- AgGa4Al3 (C2/m): r²SCAN bulk modulus B 57 GPa
- VCd3 (Pm-3m), lattice fixed to that of NbCd3: MACE-MPA-0 (machine-learned potential) bulk modulus B 68 GPa
- FeCo2Zn (Fm-3m): r²SCAN bulk modulus B 180 GPa
- L10 CuAu (P4/mmm): r²SCAN bulk modulus B 158 GPa [lab value: CuAu (alloy, Fm-3m): bulk modulus 163 GPa ((C11+2C12)/3 from measured elastic constants)]
- C3H7NS (P212121): r²SCAN+rVV10 bulk modulus B 11 GPa
- Pt2CuZn (I4/mmm): GGA-PBEsol bulk modulus B 214 GPa
- Zr2AgN (Cmcm): r²SCAN bulk modulus B 145 GPa
- Hf2N2Se (P63/mmc): r²SCAN bulk modulus B 169 GPa